With r²SCAN+U+rVV10, we obtain for Tl6MnBr8 (Fm-3m) a distance to the next valence band of its spin of 0.00 eV.
With r²SCAN+rVV10, we obtain for ordered Hf0.5Zr0.5SSe (P1) a volume of 24.0 Å³ per atom.
With DFT-r2SCAN, we obtain for W2RhB2 (Immm) a unscreened plasma energy of free electrons of 4.43 eV, a least unscreened plasma energy over polarisations of 3.51 eV, a sunlight absorbed by an opaque piece of 41 %, a daylight through a 10 nm film of 17 %, a width of hyperbolic range of 0.00 eV and a mean interband ε2 from 800 to 2500 nm of 39.
With PET-OMat-S (machine-learned potential), we obtain for a (110)-oriented Rh2In5 surface (C2/m) (11.1 Å thick layer) a surface energy of 0.88 J/m².
Calculations on ThOs2Si2 (I4/mmm) with DFT-r2SCAN yield a mean phonon frequency (Th) of 86 cm-1, a mean phonon frequency (Os) of 143 cm-1 and a mean phonon frequency (Si) of 358 cm-1.
With DFT-r2SCAN, we obtain for Sr2Pt4CuSb3 (P-4m2) a states at the Fermi level per eV per atom of its element (Sr 4d) of 0.32, a states at the Fermi level per eV per atom of its element (Pt 5d) of 0.32, a states at the Fermi level per eV per atom of its element (Cu 3d) of 0.12, a states at the Fermi level per eV per atom of its element (Sb 5s) of 0.036 and a states at the Fermi level per eV per atom of its element (Sb 5p) of 0.40.
Calculations on PBr5 (P4/nmm) with r²SCAN+rVV10 yield a magnetic moment of 0.00 μB per atom.
Calculations on K2Mo2O7 (P-1) with r²SCAN + spin-orbit coupling yield a valence spin splitting of 0.00 meV, a valence spin splitting coefficient α of 0.00 eV Å, a conduction spin splitting of 0.00 meV and a conduction spin splitting coefficient α of 0.00 eV Å.
Calculations on NaAuBaTeSe (P2) (uniaxial strain ε = -2.4% along [010]) with MACE-MPA-0 (machine-learned potential) yield an energy relative to the unstrained cell of 1.210 meV/atom and a uniaxial stress, positive in tension of -0.483 GPa.
With r²SCAN+rVV10, we obtain for LiAgH2F8 (P-1) an electron density of states mass of 16 m_e, an effective density of conduction states at 300 K of 1.6e+21 per cm³, a distance to the next conduction band of 0.01 eV, a hole mass of 7.9 m_e, a hole density of states mass of 10 m_e and an effective density of valence states at 300 K of 8.5e+20 per cm³.
Calculations on CsCeI4 (C2/c) with r²SCAN+U yield a mean Bader basin volume (Cs) of 41.4 Å³, a mean Bader basin volume (Ce) of 21.9 Å³ and a mean Bader basin volume (I) of 51.6 Å³.
Calculations on SiO2-B2O3-BaO-Na2O-K2O glass (molar ratio 69.4:10.8:3.1:10.4:6.3) with r²SCAN+rVV10 (remark: a learned potential made the glass) yield a harmonic heat capacity (100 K) of 0.326 J/(g K), a harmonic heat capacity (150 K) of 0.468 J/(g K), a harmonic heat capacity (200 K) of 0.581 J/(g K), a harmonic heat capacity (250 K) of 0.675 J/(g K), a harmonic heat capacity (300 K) of 0.753 J/(g K) and a harmonic heat capacity (400 K) of 0.872 J/(g K).
Calculations on half-Heusler MgAgSb with r²SCAN+rVV10 yield a colour CIELAB (L*) of 72, a colour CIELAB (a*) of 1, a colour CIELAB (b*) of -8 and a colour CIELAB (C*) of 8.
Calculations on La2CoPdN (P4/mmm) with DFT-r2SCAN yield a mean field temperature of 746 K, a Curie Weiss temperature of 411 K, a magnon bandwidth of 770 meV and a fastest magnon speed of 66 km/s.
Calculations on iridium-193 Mössbauer spectra of Ni2Rh5Ir2 (P-1) with DFT-r2SCAN yield an isomer shift against Ir metal (Ir) of 0.77 mm/s.
Calculations on a film of TiN(100) [Fm-3m] on CuInTe2(001) [I-42d] with r²SCAN+rVV10 yield a shortest distance across of 2.74 Å and an interface dipole of -2.71 eV.
Calculations on Bi16Sc15SbO48 (R3) with r²SCANh yield a theoretical band gap of 2.77 eV.
With AK13, we obtain for ordered GaSe0.5S0.5 (P2/m) a hole mass (harmonic mean over directions) of 0.804 m_e.
Calculations on Nd10In3Te3 (P-62m) with DFT-r2SCAN yield a bulk modulus of 55 GPa.
Calculations on Hf5Ta7C8 (R3m) with DFT-r2SCAN yield a bulk modulus of 250 GPa.
Calculations on Bi3SbSe6 (P21/m) with r²SCAN and r²SCAN+rVV10 yield an electronic permittivity of 14.5, an ionic permittivity of 41.9, a refractive index of 3.81, a birefringence of 0.698, a reflectance below the gap of 0.342 and an electronic polarisability of 57.2 Å³ per formula unit.
Calculations on NbIr5Al4 (P4/mmm) with PET-OMAD-S (machine-learned potential) yield a bulk modulus of 234 GPa.
With DFT-r2SCAN, we obtain for Ga3AlN3As (Pm) (+2.4% equibiaxial strain in (001)) a lowest optical phonon at the zone centre (negative if imaginary) of 76.09 cm⁻¹.
With r²SCAN+U shifted to the HSE06 gap, we obtain for Ba7Cr(BO3)6 (P-1) a theoretical onset above band gap of 0.01 eV, an onset of direct absorption at 10 per μm of 2.10 eV and an efficiency of an ideal solar cell 0.5 μm thick by direct absorption of 23.6 %.
Calculations on Be5Fe (F-43m) (spins ferromagnetic) with mTASK yield a density of states within about 0.4 eV of the Fermi level of 0.361 states/eV per atom, a spin polarisation near the Fermi level of -68.19 % and a largest spin moment on one atom of 2.386 μB.
Calculations on YCuP2 (I-4m2) with SevenNet-0 (machine-learned potential) yield a volume of 17.9 Å³ per atom. Measurements on YCuP2 (Cmme) find a volume of 17.13 Å³/atom (diffraction).
With HISS, we obtain for SrFeCoSi2 (I-4m2) a density of states within about 0.2 eV of the Fermi level of 0.347 states/eV per atom.
Calculations on MgSn5O6 (P4mm) (+1% equibiaxial strain in (001)) with MACE-MPA-0+D3(BJ) (machine-learned potential) yield a volume of 18.0 Å³ per atom.
With DFT-HSE06, we obtain for Cd6S5Se (P31m) a lattice constant a of 7.272 Å, a lattice constant c of 6.826 Å, a density of 4.854 g/cm³, a mean distance to the nearest neighbour of 2.557 Å and a mean distance from S to its 4 nearest neighbours of 2.552 Å.
Calculations on Ba5SrS2Se4 (C2/m) with DFT-PBEsol yield a longitudinal speed of sound in a polycrystal of 3.957 km/s, a transverse speed of sound in a polycrystal of 2.256 km/s and an elastic Debye temperature of 232.4 K.
With DFT-HSE06, we obtain for BaBeTh2N4 (Cmcm) a theoretical band gap of 1.81 eV.
Calculations on BaNb3O7N (Cm) with DFT-r2SCAN yield a theoretical band gap of 1.37 eV.